Simulation summary

Crystal & Space group & Case & Functional & Remark & Volume [Å³/atom] & experimental value \\
\hline
MgInAlO4 & R3m & -1% [0001] uniaxial strain & MACE-MPA-0 (machine-learned potential) & - & 11 & - \\
C7H2F4N2O & P21/c & - & r2SCAN+rVV10 & - & 11 & - \\
NiAl4Pb & P4/mmm & - & LAK & doubtful: it relaxed to a cell whose proportions differ from the given one's by over 8% & 21 & - \\
Cs4CuAuAs2 & C2/m & - & r2SCAN+rVV10 & - & 34 & - \\
Sr2RhGa3 & P6_3/mmc & - & r2SCAN & - & 21 & - \\
WRhPt2 & Pmmn & - & r2SCAN & - & 15 & - \\
HfTa2W4 & R-3m & - & PBEsol & - & 18 & - \\
Fr3NpF6 & C2/m & - & r2SCAN+U & - & 27 & - \\
Rb4Hg3F12 & R-3m & - & r2SCAN & - & 18 & - \\
Ag2TiSeTe2 & Cmc2_1 & - & PET-OMat-S (machine-learned potential) & - & 30 & - \\
AlB3P2As2 & P3m1 & -1% biaxial strain in the (0001) plane & PET-OMat-S (machine-learned potential) & - & 14 & - \\
YCu4Ga6 & P-6m2 & - & r2SCAN & - & 15 & - \\
La6AuSe5 & C2/m & - & r2SCAN+rVV10 & - & 28 & - \\
Ni3Ag & I4/mmm & - & MACE-MPA-0 (machine-learned potential) & - & 13 & - \\
ordered Li3As0.5Sb0.5 & P-6m2 & - & BEEF-vdW & - & 18 & - \\
TiCuB & Cmcm & (001)-plane biaxial strain: -2.25% & HSE06 & - & 10 & - \\
YZnIn2 & P4/nmm & - & PBEsol & - & 22 & - \\
CoIrGe2 & Pmn2_1 & -1% [010] uniaxial strain & r2SCAN & - & 14 & - \\
C16H12Cl3NO3 & P-1 & - & r2SCAN+rVV10 & - & 11 & - \\
Y2MgAl & P4/mmm & - & MS1 & - & 25 & - \\
Ca2CeThAs4 & P2/m & - & r2SCAN+rVV10 & - & 27 & - \\
LaAu3 & P6_3/mmc & - & r2SCAN & - & 23 & - \\
ordered Rb2S0.5Se0.5 & P4/mmm & (001)-plane biaxial strain: -0.5% & HSE06 & - & 41 & - \\
La2HfZrO7 & Cm & at 15 GPa & PET-MAD-S 1.6 (machine-learned potential) & - & 12 & - \\
SrAgInF6 & P4_2nm & - & r2SCAN & - & 17 & - \\
Co2Ag & I4/mmm & - & EAM (force field) & - & 13 & - \\
K2LiAlP2 & Ibam & - & HSE06 & - & 23 & - \\
Tl2LaHoS4 & P2/m & - & r2SCAN+rVV10 & - & 27 & - \\
KOsBeH7 & C2221 & - & r2SCAN & - & 11 & - \\
CuAl & P4/mmm & - & BEEF-vdW & - & 14 & CuAl (C2/m): volume 14.03 Å³/atom (diffraction) \\
Fr2Sn(NH2)6 & P-3 & - & r2SCAN & - & 12 & - \\
Ba2MgIn3 & Cm & pressure: 2 GPa & N12 & - & 30 & - \\